When co-doped SiGe alloy (Ge fraction: 30%, Ga doping: 10^19.6/cm³, P doping: 10^16/cm³, growth: 900 °C in 10^0 bar hydrogen, post-growth anneal: 625 °C) is calculated with HSE (25% exact exchange in Si, 33% in Ge) defect energies with mass action, the log₁₀(p/cm⁻³) is 19.60, the log₁₀(solubility/cm⁻³) is 19.99 and the chemical potential excess over saturation is -0.192 eV.
When SiGe (space group Pmma) (-0.5% biaxial strain in the (001) plane) is calculated with PBEsol (remark: doubtful: the gap is so narrow that the bands may be inverted), the hole effective mass (harmonic mean over directions) is 0.139 m0.
We ran PBEsol on HfTi$_2$C$_3$ (space group P$\bar{3}$m1, No. 164) and found that its elastic constant C$_{33}$ is 481.5 GPa, its elastic constant C$_{44}$ is 194.3 GPa, its Drude ħω_p (rms average over x, y and z) is 3.595 eV, its intraband plasma energy for polarisation parallel to the basal plane is 3.517 eV, its ħω_p,c is 3.746 eV and its ρ$_{0λ}$ averaged over transport directions is 24.14 10⁻¹⁶ Ω m².
When L12 TiRh$_3$ is calculated with PBE, the lowest ω$_{opt}$(Γ) (< 0 if imaginary) is 163.0 cm⁻¹.
When InGaO$_3$ II (+1.6% axial strain in the [0001] direction) is calculated with PET-OMat-S (machine-learned potential), the lowest ω$_{opt}$(Γ) (< 0 if imaginary) is 79.85 cm⁻¹, the isotropic average of the lattice thermal conductivity tensor at 300 K is 15.79 W/m-K, the phonon thermal conductivity κ$_{ph}$ in the plane normal to c at 300 K is 17.64 W/m-K, the lattice contribution to the c-axis thermal conductivity at 300 K is 12.08 W/m-K and the average lattice thermal conductivity of the isotopically pure crystal at 300 K is 15.86 W/m-K.
When HfSnO4 (space group Pnc2) is calculated with r2SCANh, the atomic volume is 12.0 Å³/atom.
We ran r²SCAN on SrMg$_2$N$_2$ (space group P$\bar{3}$m1, No. 164) (biaxially strained by +0.8% in the (0001) plane) and found that its hole effective mass (harmonic mean over directions) is 0.543 m0, its E$_{strain}$ is 1.190 meV per atom and its average in-plane stress (tensile positive) is 1.770 GPa.
We ran r²SCAN on NiHg$_3$In (space group R$\bar{3}$m, No. 166) and found that its density ρ is 11.55 g/cc, its atomisation energy per atom is 1.72 eV per atom and its density of states at the Fermi energy is 0.59 per eV per atom.
We ran RPBE on hcp elemental magnesium (under an applied pressure of 2 GPa) and found that its basal-plane resistivity scaling figure of merit (ρ$_{0λ}$) is 10.44 10⁻¹⁶ Ω m² and its c-axis resistivity–mean free path product is 9.345 10⁻¹⁶ Ω m².
When Cs10Cu9Br6Cl14 (space group Cmm2) is calculated with r²SCAN, the density ρ is 3.46 g/cc, the ΔE vs. competing phases is 29 meV per atom and the atomisation energy per atom is 3.15 eV per atom.
We ran SevenNet-0 (machine-learned potential) on Zr2VCN2 (space group P-3m1) and found that its lowest ω$_{opt}$(Γ) (< 0 if imaginary) is 60.85 cm⁻¹.
We ran r2SCAN+rVV10 on CsSrAs (space group P4/nmm, No. 129) and found that its atomic volume is 40.5 Å³/atom.
We ran LDA on low cristobalite (silicon(IV) oxide) and found that its relative energy E$_{rel}$ (reference: P3121 structure) is 11.76 meV per atom.
When K6Ir2O7 (space group C2/m) is calculated with r²SCAN, the density ρ is 4.15 g/cc and the atomisation energy per atom is 3.97 eV per atom.
When ReTcP (space group Pnma, No. 62) is calculated with r²SCAN, the ΔE$_f$ is -0.41 eV per atom.
We ran HSE06 on AgCaTeF (space group P4/nmm, No. 129) and found that its theoretical lowest direct bandgap is 2.31 eV.
We ran r²SCAN on BaB2O3F2 (space group P31m) and found that its ion-clamped dielectric constant is 2.73, its lowest zone-center optical phonon frequency is 129 cm⁻¹ and its ω$_{max}$(Γ) with LO–TO splitting is 1191 cm⁻¹.
We ran HSE06 on tetragonal lead(II) titanate (space group P4mm, No. 99) and found that its theoretical E$_g$ is 2.93 eV.
When Na$_2$AgP (space group Cmcm, No. 63) is calculated with r²SCAN, the atomic volume is 21.5 Å³/atom.
We ran the study of a defect (r2SCAN+rVV10, against HSE06's band edges) on H at an interstitial site (H$_\text{i}$) in PbCuBr$_3$ (space group Cmcm, No. 63) and found that its defect formation energy at mid-gap under the most favorable growth conditions is 1.46 eV.
When double perovskite Ba$_2$CdTeO$_6$ is calculated with DD-r2SCANH with spin-orbit coupling, the theoretical E$_g$ is 4.01 eV. Measurements on Ba2CdTeO6 (I4/m) find a band gap of 3.3 eV (powder, diffuse reflectance).
We ran PET-OMAD-S (machine-learned potential) on antifluorite Na2Se (space group Fm-3m) and found that its incompressibility is 23 GPa.
When ScCuSn (space group F$\bar{4}$3m, No. 216) is calculated with PET-OMAD-S (machine-learned potential) (remark: without LO-TO splitting), the top zone-centre optical mode is 231 cm⁻¹.
We ran HSE06 on Li$_2$BeGeO$_4$ (space group C222$_1$, No. 20) and found that its theoretical lowest direct bandgap is 6.38 eV.